[r2SCAN] K3Zn2PdF9 (space group P-3m1): max. atomic-sphere spin moment m_s = 1.39 μB
[r²SCAN+rVV10] AgCmTe2 (space group #113): max. atomic-sphere spin moment m_s = 6.80 μB, altermagnetic stabilisation energy, min E_other − min E_AM = -5.6 meV per magnetic atom
[r2SCAN] Y5Ag3 (space group #123): max. atomic-sphere spin moment m_s = 0.28 μB
[r2SCAN] SrMnZrN3 (space group #11): max. atomic-sphere spin moment m_s = 2.52 μB
[r2SCAN] Nb5Fe6Al (space group #71): max. atomic-sphere spin moment m_s = 1.87 μB, altermagnetic stabilisation energy, min E_other − min E_AM = -60 meV per magnetic atom
[r2SCAN] KNa3RuO5 (space group #12): max. atomic-sphere spin moment m_s = 0.86 μB
[r2SCAN] MnNb4C2S4 (space group P2/m): max. atomic-sphere spin moment m_s = 4.13 μB
[r2SCAN] Ba3Ir2O7 (space group #139): max. atomic-sphere spin moment m_s = 0.36 μB
[r2SCAN] YbMn2 (space group Ama2): max. atomic-sphere spin moment m_s = 3.97 μB, altermagnetic stabilisation energy, min E_other − min E_AM = -58 meV per magnetic atom
[r2SCAN] MnPd14In (space group #123): max. atomic-sphere spin moment m_s = 4.24 μB
[r2SCAN] Mg2MnB6 (space group #55): max. atomic-sphere spin moment m_s = 2.18 μB, altermagnetic stabilisation energy, min E_other − min E_AM = -56 meV per magnetic atom
[r2SCAN] La2Fe3CoSi4 (space group P-4m2): max. atomic-sphere spin moment m_s = 2.45 μB
[r2SCAN] Sc2CoAgSn2 (space group #156): max. atomic-sphere spin moment m_s = 1.58 μB
[r2SCAN] La2Cr2Ge2N (space group #12): max. atomic-sphere spin moment m_s = 2.50 μB
[r2SCAN] Li4Ca3Mn2N6 (space group C2/m): max. atomic-sphere spin moment m_s = 1.50 μB
[r2SCAN] CoRh2Ir (space group #139): max. atomic-sphere spin moment m_s = 2.11 μB
[r2SCAN] Sc3CrB7 (space group Cmcm): max. atomic-sphere spin moment m_s = 1.33 μB
[r²SCAN+rVV10] RbPdNpSe3 (space group #11): max. atomic-sphere spin moment m_s = 3.13 μB
[r²SCAN+rVV10] Cs2CoPd2S4 (space group #69): max. atomic-sphere spin moment m_s = 1.07 μB
[r²SCAN+U] BaCrF5 (space group #15): max. atomic-sphere spin moment m_s = 2.38 μB, average spin splitting within 1 eV below the valence band maximum = 0.009 eV, average spin splitting in the lowest 1 eV of unoccupied states = 0.002 eV, altermagnetic stabilisation energy, min E_other − min E_AM = 0.0 meV per magnetic atom
[r2SCAN] Y8Te (space group #189): max. atomic-sphere spin moment m_s = 0.23 μB, average spin splitting within 1 eV below the valence band maximum = 0.004 eV, average spin splitting in the lowest 1 eV of unoccupied states = 0.007 eV, maximal spin polarization P of the charge current = 0.0 %, altermagnetic stabilisation energy, min E_other − min E_AM = 6.8 meV per magnetic atom
[r²SCAN+U+rVV10] Fe(OH)Br (space group #12): max. atomic-sphere spin moment m_s = 3.43 μB
[r2SCAN] Ca2MnRh3As4 (space group P-4m2): max. atomic-sphere spin moment m_s = 3.78 μB
[r2SCAN] CeRh2Si2 (space group #139): max. atomic-sphere spin moment m_s = 0.81 μB [measured: ordered moment = 1.5 μB (for Ce, at one third of the Néel temperature)]